DFT results

Crystal & Space group & Case & Functional & Remark & Result & measured \\
\hline
SrCaGa8 & #65 & - & DFT-PBEsol & - & directionally averaged linear coefficient of thermal expansion (CTE) at 300 K 19.07 ppm/°C; Grüneisen constant γ at 300 K 1.672; heat capacity at 300 K under constant pressure 248.6 J/(mol K); entropy at 298.15 K 390.1 J/(mol K) & - \\
rock-salt cesium chloride (CsCl) & - & - & DFT-PBEsol & - & directionally averaged linear coefficient of thermal expansion (CTE) at 300 K 36.19 ppm/°C; Grüneisen constant γ at 300 K 1.622; heat capacity at 300 K under constant pressure 51.80 J/(mol K); entropy at 298.15 K 104.60 J/(mol K) & CsCl (CsCl type, Pm-3m): linear thermal expansion coefficient 53 10⁻⁶/K (313 K), Grüneisen parameter 2.06 (270 K, thermal expansion), standard entropy 100 J/(mol K) (298 K); CsCl (bcc, Pm-3m): heat capacity 52.5 J/(mol K) (298 K) \\
WP & P-6m2 & - & DFT-PBEsol & - & directionally averaged linear coefficient of thermal expansion (CTE) at 300 K 5.019 ppm/°C; in-plane (⊥ c) coefficient of linear thermal expansion at 300 K 5.001 ppm/°C; α_c at 300 K 5.055 ppm/°C; Grüneisen constant γ at 300 K 1.529; heat capacity at 300 K under constant pressure 43.42 J/(mol K); entropy at 298.15 K 47.80 J/(mol K) & - \\
rock-salt yttrium nitride (YN) & #225 & - & PET-OMAD-S (machine-learned potential) & - & directionally averaged linear coefficient of thermal expansion (CTE) at 300 K 9.231 ppm/°C; Grüneisen constant γ at 300 K 1.831; heat capacity at 300 K under constant pressure 42.16 J/(mol K); entropy at 298.15 K 42.86 J/(mol K) & heat capacity 39.3 J/(mol K) (298 K), standard entropy 37.67 J/(mol K) (298 K) \\
Si7Ge & #215 & - & PET-OMAD-S (machine-learned potential) & - & directionally averaged linear coefficient of thermal expansion (CTE) at 300 K 2.473 ppm/°C; Grüneisen constant γ at 300 K 0.378; heat capacity at 300 K under constant pressure 163.92 J/(mol K); entropy at 298.15 K 172.64 J/(mol K) & - \\
B2 IrAl & #221 & - & DFT-PBEsol & - & directionally averaged linear coefficient of thermal expansion (CTE) at 300 K 7.688 ppm/°C; Grüneisen constant γ at 300 K 2.070; heat capacity at 300 K under constant pressure 45.42 J/(mol K); entropy at 298.15 K 54.46 J/(mol K) & - \\
zirconium monophosphide (ZrP) & #225 & - & PET-OMAD-S (machine-learned potential) & - & directionally averaged linear coefficient of thermal expansion (CTE) at 300 K 10.42 ppm/°C; Grüneisen constant γ at 300 K 2.095; heat capacity at 300 K under constant pressure 45.50 J/(mol K); entropy at 298.15 K 59.08 J/(mol K) & - \\
beryllium hydride (BeH2) & #152 & - & DFT-PBEsol & doubtful & directionally averaged linear coefficient of thermal expansion (CTE) at 300 K 13.55 ppm/°C; in-plane (⊥ c) coefficient of linear thermal expansion at 300 K 19.77 ppm/°C; α_c at 300 K 1.122 ppm/°C; Grüneisen constant γ at 300 K 0.510; heat capacity at 300 K under constant pressure 31.86 J/(mol K); entropy at 298.15 K 24.042 J/(mol K) & BeH2 (phase not stated): standard entropy 4.2 cal/(mol K) (298 K) \\
magnesium oxide (MgO) & - & under an applied pressure of 4.5 GPa & DFT-PBE & - & directionally averaged linear coefficient of thermal expansion (CTE) at 300 K 9.863 ppm/°C; Grüneisen constant γ at 300 K 1.543; heat capacity at 300 K under constant pressure 37.30 J/(mol K); entropy at 298.15 K 26.92 J/(mol K) & MgO (Fm-3m) at ambient pressure: Grüneisen parameter 1.52 (thermodynamic properties analysis), heat capacity 37.15 J/(mol K) (single crystal, 298 K, macrocrystal), standard entropy 26.95 J/(mol K) (298 K, microcrystal); MgO (cubic, Fm-3m) at ambient pressure: linear thermal expansion coefficient 13.8 10⁻⁶/K (single crystal, 298 to 573 K) \\
indium phosphide (InP) & - & under an applied pressure of 4 GPa & PET-OMAD-S (machine-learned potential) & - & directionally averaged linear coefficient of thermal expansion (CTE) at 300 K 1.361 ppm/°C; Grüneisen constant γ at 300 K 0.223; heat capacity at 300 K under constant pressure 44.58 J/(mol K); entropy at 298.15 K 63.40 J/(mol K) & InP (F-43m) at ambient pressure: linear thermal expansion coefficient 4.5 10⁻⁶/K (300 K), Grüneisen parameter 0.6 (high-temperature value, thermal expansion), standard entropy 59.8 J/(mol K) (298.15 K, evaluated compilation); InP (sphalerite, F-43m) at ambient pressure: heat capacity 45.4 J/(mol K) (298.2 K) \\
rock-salt yttrium monosulfide (YS) & #225 & - & DFT-PBEsol & - & directionally averaged linear coefficient of thermal expansion (CTE) at 300 K 10.81 ppm/°C; Grüneisen constant γ at 300 K 1.790; heat capacity at 300 K under constant pressure 47.00 J/(mol K); entropy at 298.15 K 59.78 J/(mol K) & - \\
rock-salt lithium hydride (LiH) & - & - & DFT-PBEsol & doubtful & directionally averaged linear coefficient of thermal expansion (CTE) at 300 K 27.61 ppm/°C; Grüneisen constant γ at 300 K 1.086; heat capacity at 300 K under constant pressure 27.58 J/(mol K); entropy at 298.15 K 18.260 J/(mol K) & linear thermal expansion coefficient 34.3 10⁻⁶/K (298 K), heat capacity 27.9 J/(mol K) (298.15 K), standard entropy 20 J/(mol K) (cubic) \\
B1 lead selenide (PbSe) & - & - & PET-OMAD-S (machine-learned potential) & - & directionally averaged linear coefficient of thermal expansion (CTE) at 300 K 21.84 ppm/°C; Grüneisen constant γ at 300 K 2.177; heat capacity at 300 K under constant pressure 51.32 J/(mol K); entropy at 298.15 K 105.02 J/(mol K) & linear thermal expansion coefficient 19.4 10⁻⁶/K (cubic, 300 K), Grüneisen parameter 1.65 (NaCl type), heat capacity 50.2 J/(mol K), standard entropy 102.5 J/(mol K) (298 K) \\
CsCl-type TiRu & - & under an applied pressure of 6 GPa & DFT-PBEsol & - & directionally averaged linear coefficient of thermal expansion (CTE) at 300 K 5.616 ppm/°C; Grüneisen constant γ at 300 K 1.602; heat capacity at 300 K under constant pressure 45.72 J/(mol K); entropy at 298.15 K 50.54 J/(mol K) & - \\
Y4AsP3 & Pm-3m & - & PET-OMAD-S (machine-learned potential) & - & directionally averaged linear coefficient of thermal expansion (CTE) at 300 K 13.38 ppm/°C; Grüneisen constant γ at 300 K 1.870; heat capacity at 300 K under constant pressure 188.96 J/(mol K); entropy at 298.15 K 237.44 J/(mol K) & - \\
rock-salt potassium bromide (KBr) & - & - & DFT (LDA) & - & directionally averaged linear coefficient of thermal expansion (CTE) at 300 K 31.69 ppm/°C; Grüneisen constant γ at 300 K 1.549; heat capacity at 300 K under constant pressure 51.00 J/(mol K); entropy at 298.15 K 91.36 J/(mol K) & linear thermal expansion coefficient 38.5 10⁻⁶/K (rocksalt), Grüneisen parameter 1.45, heat capacity 12.82 cal/(mol K) (298 K), standard entropy 95.94 J/(mol K) (single crystal, 298.15 K, adiabatic calorimetry) \\
B1 silver chloride (AgCl) & - & - & DFT (LDA) & - & directionally averaged linear coefficient of thermal expansion (CTE) at 300 K 20.49 ppm/°C; Grüneisen constant γ at 300 K 2.061; heat capacity at 300 K under constant pressure 50.30 J/(mol K); entropy at 298.15 K 90.60 J/(mol K) & linear thermal expansion coefficient 31 10⁻⁶/K (face centered cubic), Grüneisen parameter 2.08 (rock salt, 300 K), heat capacity 50.79 J/(mol K) (298 K), standard entropy 23 cal/(mol K) (298 K, heat capacity integration) \\
zinc-blende GeC & F-43m & - & PET-OMAD-S (machine-learned potential) & - & directionally averaged linear coefficient of thermal expansion (CTE) at 300 K 3.664 ppm/°C; Grüneisen constant γ at 300 K 0.843; heat capacity at 300 K under constant pressure 33.28 J/(mol K); entropy at 298.15 K 29.28 J/(mol K) & - \\
In2SbAs & #115 & - & PET-OMAD-S (machine-learned potential) & - & directionally averaged linear coefficient of thermal expansion (CTE) at 300 K 4.670 ppm/°C; Grüneisen constant γ at 300 K 0.506; heat capacity at 300 K under constant pressure 96.24 J/(mol K); entropy at 298.15 K 167.44 J/(mol K) & - \\
NbIr3 & Pm-3m & - & DFT-PBEsol & - & directionally averaged linear coefficient of thermal expansion (CTE) at 300 K 5.913 ppm/°C; Grüneisen constant γ at 300 K 2.277; heat capacity at 300 K under constant pressure 97.00 J/(mol K); entropy at 298.15 K 131.44 J/(mol K) & - \\
rock-salt cesium bromide (CsBr) & - & - & DFT-PBEsol & - & directionally averaged linear coefficient of thermal expansion (CTE) at 300 K 37.98 ppm/°C; Grüneisen constant γ at 300 K 1.623; heat capacity at 300 K under constant pressure 52.28 J/(mol K); entropy at 298.15 K 117.08 J/(mol K) & CsBr (CsCl structure, Pm-3m): Grüneisen parameter 1.93 (298 K, thermal expansion data); CsBr (Pm-3m): linear thermal expansion coefficient 47.9 10⁻⁶/K (293 to 323 K), heat capacity 52.93 J/(mol K) (298 K), standard entropy 113.1 J/(mol K) (298 K) \\
HfZr2B6 & #166 & - & PET-OMAD-S (machine-learned potential) & - & directionally averaged linear coefficient of thermal expansion (CTE) at 300 K 5.567 ppm/°C; Grüneisen constant γ at 300 K 1.360; heat capacity at 300 K under constant pressure 150.84 J/(mol K); entropy at 298.15 K 121.86 J/(mol K) & - \\
Li2ZnCdAs2 & #115 & - & PET-OMAD-S (machine-learned potential) & - & directionally averaged linear coefficient of thermal expansion (CTE) at 300 K 18.90 ppm/°C; Grüneisen constant γ at 300 K 1.489; heat capacity at 300 K under constant pressure 141.66 J/(mol K); entropy at 298.15 K 194.94 J/(mol K) & - \\
Cs3RbPd2C4 & #8 & - & PET-OMAD-S (machine-learned potential) & - & directionally averaged linear coefficient of thermal expansion (CTE) at 300 K 18.23 ppm/°C; Grüneisen constant γ at 300 K 1.015; heat capacity at 300 K under constant pressure 215.9 J/(mol K); entropy at 298.15 K 387.3 J/(mol K) & - \\